DFT results

Li3PO4 (010)/In (101) interface
functional: r2SCAN+rVV10
spacing: 2.90 Å

FeRh4Zn2Sn in P4/mmm, #123
functional: r2SCAN
plasma frequency: 4.20 eV
rms Fermi velocity: 7.10 ×10⁵ m/s
resistivity times mean free path: 21.9 ×10⁻¹⁶ Ω m²
lowest plasma frequency: 4.01 eV
highest plasma frequency: 4.29 eV
resistivity times mean free path along best axis: 20.5 ×10⁻¹⁶ Ω m²

FePtO2 in R-3m, #166
functional: HSE06
theoretical band gap: 0.00 eV

Zr5Ge3 in Fmmm, #69
functional: r2SCAN
lattice constant a: 10.04 Å
lattice constant b: 10.04 Å
lattice constant c: 12.54 Å

Hf3NbZn8 in P3m1, #156
functional: r2SCAN
magnetisation: 0.21 T
spin polarisation at Fermi level: -35 %

Zr3N in P-31m
functional: r2SCAN
shear modulus: 78 GPa
Young's modulus: 194 GPa

Sr2MnCdO2Se2 in Cm
functional: PET-OMat-S (machine-learned potential)
elastic Debye temperature: 252.2 K

NaPbCrCl6 in P-31c, #163
functional: r2SCAN+U+rVV10
field gradient Vzz (Na): 0.124 ×10²¹ V/m²
field gradient's asymmetry (Na): 0.00
quadrupole coupling size (Na): 0.311 MHz
highest NQR line (Na): 0.156 MHz
field gradient Vzz (Pb): 11.3 ×10²¹ V/m²
field gradient's asymmetry (Pb): 0.00

Ti2Ta2Rh in I4/mmm, #139
functional: r2SCAN
formation energy: -0.35 eV/atom

Tb3CuSnS7 in P63, #173
functional: r2SCAN
shear modulus: 30.8 GPa
Young's modulus: 79.7 GPa
Poisson ratio: 0.30
density: 5.69 g/cm³
hydrostatic bulk modulus: 63.8 GPa
universal anisotropy index: 0.42
measured: density 5.79 g/cm³ (hexagonal, calculated from X-ray cell)

CuHg2TeO6 in C2/m
functional: r2SCAN+U
volume: 12.4 Å³/atom

Ca3In2O6 in Pmc21, #26
functional: r2SCAN, from the elastic constants
longitudinal sound speed of a polycrystal: 6.36 km/s
shear sound speed of a polycrystal: 3.44 km/s
Debye temperature from the elastic constants: 479 K

chalcopyrite magnesium silicon arsenide
functional: RS-DDH
theoretical band gap: 1.82 eV
measured: band gap 1.83 eV

Mn3Ta2Se8 in Pbam, #55
functional: r2SCAN
sizes of spin moments (with spin-orbit coupling, Mn): 3.35 μB
sizes of spin moments (with spin-orbit coupling, Ta): 0.30 μB
net spin moment (with spin-orbit coupling): 9.01 μB per formula unit

InGa3P2As2 in Amm2, #38
functional: r2SCAN
lattice constant a: 4.011 Å
lattice constant b: 8.010 Å
lattice constant c: 11.38 Å
density: 4.869 g/cm³
mean distance to the nearest neighbour: 2.420 Å

Cs2SrV3F12 in C2/m, #12
functional: r2SCAN+U
hole mass (at 16° from the normal to the ab plane): 3.9 m_e
hole mass (along b): 12 m_e

Cu2GaAlTe4 in I-4
functional: r2SCAN+rVV10
rms displacement along one axis at 0 K (Cu): 0.051 Å
rms displacement along one axis at 0 K (Ga): 0.045 Å
rms displacement along one axis at 0 K (Al): 0.054 Å
rms displacement along one axis at 0 K (Te): 0.039 Å

Ra2ZnWO6 in Fm-3m, #225
functional: PET-MAD-S 1.6 (machine-learned potential)
lowest optical phonon at the zone centre (negative if imaginary): 112.4 cm⁻¹

CoSn3 in P21/m, #11, 119Sn Mössbauer effect
functional: r2SCAN
mean isomer shift against CaSnO3 or SnO2: 2.14 mm/s

Cs2AgRhF6 in Fm-3m, #225
functional: r2SCAN
static dielectric constant: 6.7

Na2CrBr4 in C2/m, #12
functional: r2SCAN+U+rVV10
magnetic moment: 0.00 μB/atom

Pd2InSi in P21/c
functional: r2SCAN
colour CIELAB (L*): 79
colour CIELAB (a*): 3
colour CIELAB (b*): 2
colour CIELAB (C*): 3

C4H12AgNS5 in Cc, #9
functional: r2SCAN+rVV10
mean Bader charge (Ag): 0.41 e
mean Bader charge (C): 0.22 e
mean Bader charge (N): -1.06 e
mean Bader charge (H): 0.08 e
mean Bader charge (S): -0.24 e

Ba6RhS2I3 in C2/m
functional: r2SCAN+rVV10
magnetisation: 0.046 T
spin polarisation at Fermi level: 22 %